With r²SCAN+U, we obtain for Rb2NaUCl8 (No. 10) a CBM effective mass of 24.00 m_e.
Calculations on hexagonal Hf(0001) covered by fluorite-type NiSi2(111) with r²SCAN+rVV10 yield an interfacial work of separation of 3.81 J m-2, a smallest cross-interface atomic separation of 2.55 angstrom and a work function difference (NiSi2 minus Hf) of -0.160 eV.
With r²SCAN+U, we obtain for Ba2CoSbO6 (I4/mmm) (remark: without LO-TO splitting) a maximum zone-center phonon frequency (no LO-TO splitting) of 709 1/cm.
Calculations on BiAuSeS (No. 160) with r²SCAN and r²SCAN+rVV10 (remark: signs depend on the cell's orientation) yield an ionic part of the EO coefficient r22 of -1.38 pm/V, an ionic part of the EO coefficient r13 of -0.39 pm/V, an ionic part of the EO coefficient r33 of 0.05 pm/V and an ionic part of the EO coefficient r51 of 0.03 pm/V.
Calculations on the (10-10) surface of BaAg2 (P6/mmm) (ending in Ag over Ba) with r2SCAN yield a scalar surface stress ½ Tr f (positive if tensile) of 0.4 N/m.
With r2SCAN, we obtain for La9YIn2 (No. 123) a bulk modulus B0 of 32 GPa.
Calculations on TiTaPt4Zn2 (No. 123) with r2SCAN (remark: the magnetic order is undecided) yield a net spin moment of 0.1 μB/atom.
With r2SCAN, we obtain for ScPtBi (No. 216) (at T = 600 K) a 100 × F_cubic/F_harmonic at classical thermal displacements of 24, a 4ph percentage of the scattering rate of heat-carrying modes of 15 and a coherence contribution to lattice thermal conductivity in percent of 1.
With r²SCAN+U, we obtain for PrCuO3 (No. 62) (remark: 4f moments left out) a net spin moment of 0.0 μB/atom.
Calculations on LaGa(PO4)2 (P-3) with r2SCAN yield a theoretical band gap of 4.9 eV.
With r²SCAN+SOC, we obtain for conduction electrons in NbS2Br2 (No. 2) a thermoelectric power at 300 K and a carrier density of 1e+18 cm⁻³ of -608 uV/K, a thermoelectric power at 300 K and a carrier density of 1e+19 cm⁻³ of -410 uV/K, a thermoelectric power at 300 K and a carrier density of 1e+20 cm⁻³ of -215 uV/K and a thermoelectric power at 300 K and a carrier density of 1e+21 cm⁻³ of -53 uV/K.
With r²SCAN+rVV10, we obtain for melt-quenched amorphous Ge28Sb17Se55 (remark: a learned potential made the glass; this method failed its lab check; its conductivities tend to be low) a harmonic (Allen-Feldman) thermal conductivity at 600 K of 0.170 W/(m·K).
Calculations on zinc-blende indium(III) phosphide with vdW-DF-cx yield an effective isotropic shear modulus μ of 30.8 GPa, an isotropic modulus of elasticity E of 79.9 GPa, a polycrystalline Poisson's ratio ν of 0.296, a C11 of 91.6 GPa, a C12 of 52.2 GPa and a C13 of 52.2 GPa. Measurements on it find a shear modulus of 33 GPa, a Young's modulus of 89 GPa, a Poisson's ratio of 0.292 (isotropic average of measured elastic constants), a C11 of 102.2 GPa (single crystal, 298 K) and a C12 of 57.6 GPa (cubic ZnS structure).
With HSE06+D3(BJ), we obtain for HfSn3SSe7 (No. 156) an average volume per atom of 24 Å^3/atom.
Calculations on Sc2HfIr3Ge3 (Amm2) with r2SCAN yield an unscreened Drude ħω_p of 4.00 eV, a lowest principal unscreened plasma frequency of 1.84 eV, a lowest-energy plasmon of 20.70 eV, a solar energy absorption of an opaque layer of 49 %, a visible light transmittance of a 10 nm film of 30 % and a hyperbolic bandwidth of 0.65 eV.
Calculations on the (001) surface plane of Ruddlesden-Popper K3Zn2F7 (outermost layer F, subsurface K, from the bulk band edges) with HSE06 yield a surface ionisation energy of 7.0 eV.
With r2SCAN, we obtain for V4As2N (No. 55) a 3d-projected local density of states at the Fermi level per eV per vanadium atom of 0.99, a 4s-projected local density of states at the Fermi level per eV per arsenic atom of 0.015, a 4p-projected local density of states at the Fermi level per eV per arsenic atom of 0.085 and a 2p-projected local density of states at the Fermi level per eV per nitrogen atom of 0.12.
With r2SCAN, we obtain for hafnia (HfO2) (No. 29) (at T = 600 K) a frequency below which phonons contribute 50% of κL of 73 1/cm and a frequency below which phonons contribute 90% of κL of 349 1/cm.
Calculations on Ba2AlH7 (C2/c) (at 600 K) with r2SCAN yield a lattice thermal conductivity κL of 2.0 W/(m·K), a lattice thermal conductivity κ_pure of isotopically pure material of 2.0 W/(m·K), a κ_lat (grain size 100 nm) of 1.6 W/(m·K), a lattice contribution to the thermal diffusivity of 0.90 mm²/s, an isochoric volumetric heat capacity of 2.23 MJ/(m³ K) and a heat-capacity-weighted anharmonic phonon linewidth as a percentage of frequency of 6.7.
With AM05, we obtain for Cd3SeTe2 (No. 71) a density of electronic states g(E) within roughly 0.2 eV on either side of the Fermi level of 0.351 states/eV per atom.
With r2SCAN, we obtain for BaVAsO6 (No. 163) a formation energy per atom of -2.4 eV per atom.
Calculations on CeAu4Cd2 (No. 139) with r2SCAN yield an average volume per atom of 21 Å^3/atom.
With r²SCAN+rVV10, we obtain for Y3CTe2 (No. 71) a L* (CIELAB colour) of 65, a color coordinate a* of -2, a b* coordinate in CIELAB colour space of 1 and a C*ab of 3.
Calculations on Nb8Ni (No. 69) (external pressure of 4 GPa) with GFN1-xTB (tight binding) yield an average volume per atom of 18 Å^3/atom.
With vdW-DF3-opt2, we obtain for a C-on-S substitution (C_{S}) in titanium(II) sulfide (TiS) (No. 194) (1 out of 18) (remark: doubtful: it includes the strain energy of another functional's geometry) an energy of substitution of 2.7 eV.
Calculations on Hf2TaWSi2 (No. 115) with AM05 yield an average volume per atom of 17 Å^3/atom.
With r2SCAN, we obtain for PrHo3S6 (No. 11) (at T = 300 K) a grain-interior phonon thermal conductivity parallel to a at 100 nm grain size of 1.6 W/(m·K), a κL ∥ b (within one 100 nm grain) of 3.2 W/(m·K) and a lattice contribution to the thermal conductivity along c within one grain of size 100 nm of 2.1 W/(m·K).
With r2SCAN, we obtain for La3Ga2Si2 (C2/m) a shear modulus μ of 38.7 GPa, a Young's modulus (Y) of 95.3 GPa, a Poisson ratio (ν) of 0.23, a density ρ of 5.86 g cm⁻³, a bulk modulus of 56.0 GPa and an A^U of 1.4.
With r²SCAN+rVV10, we obtain for BaPdBi3 (No. 31) a formation energy per atom of -0.6 eV per atom.
With HSE06, we obtain for the (100) surface of LiNb13O33 (C2/m) (ending in half a plane of O over Nb, O, half a plane of O, NbO, O, half a plane of O and NbO2, from the bulk band edges) a surface electron affinity χ of 3.7 eV.
With r²SCAN+rVV10, we obtain for cubic ZnSe(110) covered by rhombohedral NaInSe2(10-14) an interfacial work of separation of 0.48 J m-2, a smallest cross-interface atomic separation of 2.57 angstrom and an interface dipole of -1.06 eV.
With r2SCAN, we obtain for WCoNi (No. 44) a largest on-site spin moment (sphere-integrated) of 1.29 Bohr magnetons.